{"formula": "LaMg₃", "sg": "P6₃/mmc", "measured": "LaMg3 (Fm-3m): volume = 26.29 Å³/atom (diffraction)", "xc": "SCAN+rVV10", "cell volume per atom [Å3/atom]": 27.1}
{"formula": "Pb₅SO₈", "sg": "P2₁/c", "case": "under biaxial strain of -1% in the (001) plane", "measured": "unstrained Pb5SO8 (P21/c): volume = 17.52 Å³/atom (diffraction)", "xc": "DFT-PBEsol", "cell volume per atom [Å3/atom]": 17.5}
{"formula": "Pt₁₇GeO₃₆", "sg": "P-3m1", "xc": "optB86b-vdW", "cell volume per atom [Å3/atom]": 11.7}
{"formula": "Ba2Mg4ZnIn3", "sg": "P-4m2", "xc": "DFT-r2SCAN", "cell volume per atom [Å3/atom]": 29.2}